{"compound": "(001)-oriented Cs₂Ni(NO₃)₄ surface", "space_group": "P-1", "system": "terminated by O over O and CsN, from the bulk band edges", "method": "HSE06 hybrid DFT", "surface electron affinity [eV]": 2.4}
{"compound": "polar orthorhombic HfO₂", "space_group": "Pca2₁", "system": "Hf-site La", "method": "HSE06 hybrid DFT", "remark": "shallow levels aren't counted", "q_min (most negative stable charge) [e]": -1}
{"compound": "Cu2BeSiSe4", "space_group": "I-42m", "method": "r²SCAN with spin–orbit coupling", "remark": "The undoped crystal's own electrons and holes change the coefficient by 10 μV/K or more up to 10¹⁸ per cm³ at 900 K, and the second set's often at heavier doping and lower temperature too. Those values hang on the gap, and on giving electrons and holes the same relaxation time. r2SCAN usually makes a gap too narrow. HSE06 gives these bands a gap of 1.63 eV", "undoped Seebeck coefficient at 600 K [μV/K]": -290, "undoped Seebeck coefficient at 900 K [μV/K]": -216}
{"compound": "YAg₃S₃", "space_group": "R-3", "method": "r2SCAN meta-GGA", "G [GPa]": 10.1, "Young's modulus of elasticity [GPa]": 28.9, "Poisson's ratio σ": 0.43, "density [g/cm3]": 5.62, "modulus of hydrostatic compression [GPa]": 69.8, "universal anisotropy": 9.1}
{"compound": "hexagonal Re(0001)/monoclinic MoO₂(010) interface", "method": "r²SCAN+rVV10", "work of separation W_sep [J m⁻²]": 3.17, "shortest film–substrate distance [Å]": 2.08, "contact potential difference [eV]": -1.13}
{"compound": "BaLaSb", "space_group": "I4/mmm", "method": "r²SCAN+rVV10", "bulk modulus [GPa]": 34}
{"compound": "Gd₃Si₅ on a Si(100) substrate", "method": "r2SCAN meta-GGA", "interface energy [J m⁻²]": 1.15}
{"compound": "Ga₄Se₃S₅", "space_group": "P1", "system": "-1.2% biaxial strain in the (001) plane", "method": "r2SCAN meta-GGA", "d_max from Ga to its first coordination shell [Å]": 2.466, "ε_zz (z normal to the (001) plane) [%]": 1.521}
{"compound": "Zr₃Fe", "space_group": "Pnma", "method": "r2SCAN meta-GGA", "electronic DOS at the Fermi energy [per eV per atom]": 0.92}
{"compound": "Pt₂Te₃ on a GaN(0001) substrate", "method": "r²SCAN with HSE06 band edges", "remark": "this method failed its lab check", "n-type barrier height [eV]": 0.54, "p-type barrier height [eV]": 2.61}
{"compound": "Ga₈As₇N", "space_group": "F-43m", "method": "r2SCAN meta-GGA", "L* value": 64, "a*": 1, "CIELAB b*": -6, "chroma C*": 6}
{"compound": "SrAl2O4", "space_group": "Pnma", "method": "HSE06 hybrid DFT", "lowest q = 0 optical phonon frequency ν_opt (minus sign if imaginary) [cm-1]": 99.85}
{"compound": "BaMoBiO6", "space_group": "P312", "method": "rMS-RPBEl", "calculated band gap E_g [eV]": 0.0}
{"compound": "Li₃Y₃ZrSe₈", "space_group": "R-3m", "method": "HSE06 hybrid DFT", "calculated smallest direct gap [eV]": 2.00, "calculated electronic band gap E_g with SOC included [eV]": 1.86, "calculated minimum vertical band gap in the presence of SOC [eV]": 1.86}
{"compound": "Y₂Zn₃Ga₄Al", "space_group": "P-4m2", "method": "r2SCAN meta-GGA", "interband part of Im ε(ω) at a photon energy of 0.5 eV": 31, "interband part of Im ε(ω) at a photon energy of 0.75 eV": 42, "interband part of Im ε(ω) at a photon energy of 1 eV": 37, "interband part of Im ε(ω) at a photon energy of 1.25 eV": 30, "interband part of Im ε(ω) at a photon energy of 1.5 eV": 31, "interband part of Im ε(ω) at a photon energy of 2 eV": 28}
{"compound": "film of cubic Si(100) on cubic ZrO₂(110)", "method": "r²SCAN+rVV10 with HSE06 band edges", "valence band lineup (Si measured from ZrO₂) [eV]": 3.41, "conduction band lineup (Si measured from ZrO₂) [eV]": -0.466, "lab value": "the interface of Si with ZrO2: valence band offset = 3 eV (Si's edge is the higher, ultrathin film on Si, X-ray photoemission); the interface of Si with ZrO2 (amorphous): conduction band offset = 1.7 eV (ZrO2's edge is the higher, film)"}
{"compound": "Ca₂PdSi₂", "space_group": "C2/m", "method": "r2SCAN meta-GGA", "bulk modulus [GPa]": 74}
{"compound": "Sb3Te2Se2", "space_group": "C2/m", "method": "r²SCAN+rVV10", "G [GPa]": 10.7, "Young's modulus of elasticity [GPa]": 29.1, "Poisson's ratio σ": 0.36, "density [g/cm3]": 6.05, "modulus of hydrostatic compression [GPa]": 32.4, "universal anisotropy": 1.3}
{"compound": "Sc2SbTe", "space_group": "P63/mmc", "method": "r2SCAN meta-GGA", "density [g/cm3]": 5.51, "signed distance to the hull of all other phases (positive above) [meV/atom]": -13, "E_coh [eV atom⁻¹]": 4.49, "DOS(E_F) [per eV per atom]": 0.63}
{"compound": "CaNb₂O₃(PO₄)₂", "space_group": "C2/c", "method": "r2SCAN meta-GGA", "maximum phonon frequency [cm-1]": 1196, "highest zone-center longitudinal optical phonon frequency [cm-1]": 1196, "average phonon frequency [cm-1]": 457, "θ_D (from mean phonon frequency) [K]": 877, "widest phononic band gap [cm-1]": 47, "ZPE [meV/atom]": 85.0}
{"compound": "Al₂O₃-SiO₂ glass (molar ratio 36.1:63.9)", "method": "r²SCAN+rVV10", "remark": "a learned potential made the glass", "density [g/cm3]": 2.658, "Young's modulus of elasticity [GPa]": 96.414, "mean cation coordination number": 4.189, "mean bond length ⟨d⟩ [Å]": 1.719, "formation energy per atom (E_form) [eV atom⁻¹]": -3.051}
{"compound": "MgNi2Sn", "space_group": "Fm-3m", "system": "(100) surface, ending in 2 Ni over MgSn and, on the other side, ending in MgSn over 2 Ni", "method": "r2SCAN meta-GGA", "mean specific surface energy [J m⁻²]": 1.69, "mean tensile surface stress averaged over in-plane directions [N/m]": 1.4}
{"compound": "MgTe₂", "space_group": "Pnnm", "method": "HSE06 hybrid DFT", "calculated band gap E_g [eV]": 1.4}
{"compound": "Mn5Ga2Si", "space_group": "Cmcm", "method": "r2SCAN meta-GGA", "remark": "the magnetic order is undecided", "net spin moment [μB/atom]": 0.0}
{"compound": "Na3TbBi2S6", "space_group": "C2/m", "method": "r²SCAN shifted to the HSE06 gap", "long-wavelength refractive index": 2.63, "clamped-ion dielectric permittivity ε(∞)": 6.94, "real part of the complex refractive index at 589 nm": 2.86, "double refraction at long wavelengths": 0.207, "birefringence value (Δn) at λ = 589 nm": 0.282, "V_d": 9.0}
{"compound": "amorphous Si8Ge6Se72S14", "method": "r²SCAN+rVV10", "remark": "a learned potential made the glass", "density [g/cm3]": 3.728, "Young's modulus of elasticity [GPa]": 10.665, "average atomic coordination": 2.280, "mean bond length ⟨d⟩ [Å]": 2.307, "formation energy per atom (E_form) [eV atom⁻¹]": -0.105}
{"compound": "monazite-type CaSeO₄", "space_group": "P2₁/c", "system": "ion: Mn2+, site: Ca", "method": "a hybrid's calculation of manganese's light (HSE06 ΔSCF on r²SCAN+U's structure, scaled to measurement)", "Mn²⁺ emission energy [eV]": 2.12}
{"compound": "Bi2WO6", "space_group": "C2/m", "method": "r2SCAN meta-GGA", "effective electron mass in the b direction [m_e]": 1.2, "electron m* (∥ c) [m_e]": 2.2, "effective mass of electrons normal to the (100) plane [m_e]": 8.1}
{"compound": "Y₃Co₇Cu₂", "space_group": "R-3m", "method": "r2SCAN meta-GGA", "plasma energy [eV]": 3.41, "rms band velocity at the Fermi level [×10⁵ m/s]": 3.82, "ρλ [×10⁻¹⁶ Ω m²]": 18.0, "lowest plasma frequency ω_p [eV]": 3.35, "plasma frequency along the direction where it is highest [eV]": 3.53, "resistivity–mean free path product along the best axis [×10⁻¹⁶ Ω m²]": 17.0}
{"compound": "MgLaCuZn", "space_group": "F-43m", "system": "(110) surface, 4.9 Å film", "method": "r²SCAN+D4+SOC", "surface formation energy [J m⁻²]": 1.0}
{"compound": "Pb(IO3)2", "space_group": "P21/c", "method": "r2SCAN meta-GGA", "formation energy per atom [eV atom⁻¹]": -0.6, "lab value": "Pb(IO3)2 (phase not stated): formation enthalpy = -118.4 kcal/mol (298 K)"}
{"compound": "Ca₄SiAs", "space_group": "P4/mmm", "method": "r2SCAN meta-GGA", "bulk modulus [GPa]": 42}